rhombohedral IrLi$_6$KO$_6$ in R$\bar{3}$m
functional: r²SCAN
largest phonon frequency in the Brillouin zone: 701 cm-1
highest LO phonon frequency at Γ: 690 cm-1
phonon band center: 403 cm-1
Debye temperature from the mean phonon frequency: 774 K
largest gap in the phonon spectrum: 0 cm-1
ZPVE: 75.0 meV/atom

tetragonal SnGa$_4$Sb$_2$Te in I$\bar{4}$2m
functional: r2SCAN+rVV10
convex hull distance ΔE$_{hull}$: 21 meV/atom
atomisation energy per atom: 3.15 eV per atom
density: 5.51 g/cc
formation energy with SOC: -0.184 eV per atom

SrRuO3 in R-3c, dilute Pt solute
functional: r²SCAN
remark: it replaces Ru
heat of solution ΔH$_{sol}$ at the solubility limit: 0.96 eV
volume change ΔV: 2.1 Å³ per solute atom

triclinic PtNi in P$\bar{1}$
functional: r²SCAN
avg. Bader vol. (Ni): 10.3 Å³
avg. Bader vol. (Pt): 16.2 Å³

monoclinic CoFeLa$_2$Ge$_2$C in Cm
functional: r²SCAN
maximum spin moment within an atomic sphere: 1.77 μ_B

monoclinic Ga$_2$Pd$_8$S in C2/m
functional: r²SCAN
cell volume per atom: 14.9 Å^3/atom

glassy Si$_{0.64}$Al$_{0.31}$Y$_{0.05}$O$_{0.59}$N$_{0.82}$
functional: r2SCAN+rVV10
remark: a learned potential made the glass
density: 3.150 g/cc
modulus of elasticity in tension: 178 GPa
average cation coordination number: 4.24
average distance between bonded atoms: 1.814 Å
formation energy per atom: -1.93 eV per atom

monoclinic In$_{21}$Pd$_{10}$Sm$_4$ in C2/m
functional: r²SCAN
optical dielectric constant (real part, 633 nm): -4.0
imaginary permittivity ε″ at 633 nm: 25

monoclinic C$_{14}$H$_{13}$NO in Pc
functional: r2SCAN+rVV10
formation energy per atom: -0.09 eV per atom

monoclinic Be$_3$Se$_2$S in C2/m
functional: r2SCAN+D3(BJ)
incompressibility: 39 GPa

Cu3PSe4 in I-42m, holes
functional: r2SCAN + spin-orbit coupling
remark: The undoped crystal's own electrons and holes change the coefficient by 10 μV/K or more up to 10¹⁸ per cm³ at 300 K, up to 10¹⁹ at 600 K and up to 10²⁰ at 900 K, and the second set's often at heavier doping and lower temperature too. Those values, of which some even have their sign reversed, hang on the gap, and on giving electrons and holes the same relaxation time. r2SCAN usually makes a gap too narrow. HSE06 gives these bands a gap of 0.89 eV
largest ratio of power factor to scattering time at 300 K: 19 ×10¹⁰ W/(m K² s)
largest ratio of power factor to scattering time at 600 K: 57 ×10¹⁰ W/(m K² s)
largest ratio of power factor to scattering time at 900 K: 91 ×10¹⁰ W/(m K² s)

NbWMo in Fmm2
functional: r²SCAN
width of the hyperbolic frequency range: 0.00 eV
interband ε$_2$ averaged over 800–2500 nm: 39

rhombohedral silver indium sulfide (AgInS$_2$) in R$\bar{3}$m, Mg dopant on an In site, at the chemical potential limit most favorable to the defect
functional: r2SCAN with HSE06 band edges
remark: further charges may be stable
formation energy for E$_F$ in the middle of the band gap: 0.47 eV

orthorhombic Zn$_2$ZrGe$_2$ in Cmcm
functional: r²SCAN
density of states at the Fermi energy: 0.28 per eV per atom

cubic ZnTi$_3$N in Pm$\bar{3}$m, dilute solid solution of silver
functional: r²SCAN
remark: it replaces Zn; with a chemical potential of -0.54 eV for the replaced atom
enthalpy of solution from the pure element: 0.00 eV

tetragonal MoPr$_2$O$_6$ in I4$_1$/acd
functional: r2SCAN shifted to the HSE06 gap
remark: 4f levels left out
photon energy hν at the 1 per micron onset of direct absorption: 4.02 eV
computed absorption onset relative to the band gap: 0.14 eV
photon energy hν at the 10 per micron onset of direct absorption: 4.85 eV
direct absorption coefficient at 589 nm: 0.00 per μm
ideal solar cell efficiency for a 0.5 μm thick absorber with direct absorption only: 0.0 %

Tl2Y2PaS6 in C2/m
functional: r2SCAN+rVV10
electric field gradient V$_{zz}$ at Tl: -7.14 ×10²¹ V/m²
thallium electric field gradient (EFG) asymmetry parameter: 0.08
electric field gradient V$_{zz}$ at Y: 2.49 ×10²¹ V/m²
yttrium electric field gradient (EFG) asymmetry parameter: 0.20

monoclinic Ca$_6$P$_2$NBr$_3$ in C2/m
functional: r2SCAN+rVV10 shifted to the HSE06 gap
n(589 nm, E ⊥ ab): 2.36
refractive index n along [010] at λ = 589 nm: 2.44
refractive index along the a axis at 589 nm: 2.44

orthorhombic MnYBaO$_4$ in Pnma
functional: r2SCAN+U
separation of the two highest valence bands in the VBM spin channel: 0.00 eV

monoclinic BaZnSe$_2$O$_6$ in P2$_1$/c
functional: r²SCAN
electron DOS effective mass: 4.4 m_e
effective DOS N$_c$ (T = 300 K): 2.3e+20 per cm³
energy offset of the second conduction band from the first: 0.00 eV
effective mass of holes: 6.5 m_e
density of states effective mass of holes: 8.5 m_e
VB effective density of states at 300 K: 6.2e+20 per cm³

NbAs2 in C2/m, (100) surface, 4.1 Å film
functional: PBEsol
work function φ: 5.02 eV

ScCrV2O6 in P1
functional: r2SCAN+U
magnitude of the Cr quadrupole coupling constant: 3.60 MHz
max. NQR freq. (Cr): 1.92 MHz

tetragonal ZnY$_2$BaS$_5$ in I4/mcm
functional: r2SCAN + spin-orbit coupling
valence-band spin splitting: 0.00 meV
k-linear spin-splitting coefficient of the valence band: 0.00 eV Å
SOC-induced conduction-band spin splitting: 0.00 meV
k-linear conduction-band spin-splitting coefficient: 0.00 eV Å

hexagonal Ru$_2$B$_3$ in P6$_3$/mmc
functional: r²SCAN
absorption cross section per particle volume (C$_{abs}$/V) for a small sphere immersed in water, 400 to 700 nm: 9.1 μm²/μm³
absorption cross section per particle volume (C$_{abs}$/V) for a small sphere immersed in water, 700 to 1350 nm: 7.2 μm²/μm³

tetragonal ordered Sr$_{0.8}$Ca$_{0.2}$Te in I4/mmm, (110) facet, 6.6 Å thick film
functional: r²SCAN
surface EA: 2.39 eV

tetragonal RhV$_5$Si$_2$ in P$\bar{4}$m2
functional: SOGGA
computed bandgap energy: 0.00 eV

orthorhombic mercury selenide (HgSe) in Pnma, -0.75% (100) biaxial strain
functional: LDA
strain energy: 0.716 meV/atom
⟨σ$_∥$⟩ (tension positive): -0.634 GPa

monoclinic YLaTl$_2$Se$_4$ in P2/m
functional: r2SCAN+rVV10 shifted to the HSE06 gap
computed absorption onset relative to the band gap: 0.97 eV
photon energy hν at the 10 per micron onset of direct absorption: 3.43 eV
direct absorption coefficient at 589 nm: 0.018 per μm
ideal solar cell efficiency for a 0.5 μm thick absorber with direct absorption only: 5.6 %

hexagonal AlTi$_2$ in P6$_3$/mmc
functional: PBEsol
N(E) within ~0.2 eV of E$_F$: 1.127 states/eV per atom
G$_H$: 69.34 GPa
modulus of elasticity (Hill average): 174.8 GPa
C$_{11}$: 220.3 GPa
C$_{12}$: 105.0 GPa
C$_{13}$: 53.45 GPa

rhombohedral BiAlO$_3$(11$\bar{2}$0)/cubic GaSb(110) heterojunction
functional: r2SCAN+rVV10 with HSE06 band edges
VBO (BiAlO$_3$ − GaSb): -3.05 eV

IrGe in P21/c, on the lattice of IrSi
functional: HSE06
remark: doubtful
computed bandgap energy: 0.23 eV
experiment: unstrained IrGe (Pnma): band gap 0 eV (a metal, no gap)

tetragonal Ga$_4$ScCa$_3$ in P4/mmm
functional: r²SCAN
resistivity–mean free path product along the worst axis: 21.2 ×10⁻¹⁶ Ω m²